Q: What does the RPA on formation and cohesion (on r2SCAN's orbitals) give for lithium cobalt germanide (LiCo2Ge) (Fm-3m)?
A: The cohesive energy in the random-phase approximation is 3.58 eV/atom.

Task: estimate the the RPA on formation and cohesion (on r2SCAN's orbitals) result for cadmium tin arsenide (CdSn2As2) (R-3m).
Answer: cohesive energy in the random-phase approximation 2.73 eV/atom

Q: What does the RPA on formation and cohesion (on r2SCAN's orbitals) give for forsterite (Mg2SiO4) (Pnma)?
A: The cohesive energy in the random-phase approximation is 5.59 eV/atom and the random-phase-approximation (RPA) formation energy is -3.15 eV/atom.
In experiments on it, the formation enthalpy is -2177 kJ/mol (298 K, Kubaschewski's thermochemical tables).

Q: What does the RPA on formation and cohesion (on r2SCAN's orbitals) give for barium phosphide (Ba3P4) (Fdd2)?
A: The cohesive energy in the random-phase approximation is 3.80 eV/atom and the random-phase-approximation (RPA) formation energy is -1.12 eV/atom.

Task: estimate the the RPA on formation and cohesion (on r2SCAN's orbitals) result for antiperovskite Ca3NTl.
Answer: cohesive energy in the random-phase approximation 2.98 eV/atom and random-phase-approximation (RPA) formation energy -0.643 eV/atom

Q: What does the RPA on formation and cohesion (on r2SCAN's orbitals) give for AlInS6Si2 (P1)?
A: The cohesive energy in the random-phase approximation is 4.00 eV/atom.

Task: estimate the the RPA on formation and cohesion (on r2SCAN's orbitals) result for Br2ISr (C2/m).
Answer: cohesive energy in the random-phase approximation 3.04 eV/atom and random-phase-approximation (RPA) formation energy -1.78 eV/atom